compound & symmetry & method & spin magnetisation [T] & expt. \\
\hline
CrSiTe$_3$ & No. 148 & r2SCAN with spin–orbit coupling & 0.25 & saturation moment per atom = 0.56 μB (single crystal, 2 K, vibrating sample magnetometry) \\
Fe$_2$CoGe (iron cobalt germanide) & No. 123 & r2SCAN with spin–orbit coupling & 1.74 & Fe2CoGe (F-43m): saturation moment per atom = 1.25 μB (polycrystal, 5 K, SQUID magnetometry at 5 T) \\